The electron affinity of gold is 223 kJ/mol. Mercury has no positive electron affinity: its atomic anion is unbound. The electron affinity of the thallium atom is 31 kJ/mol. What is the electron affinity of lead? It is 34 kJ/mol.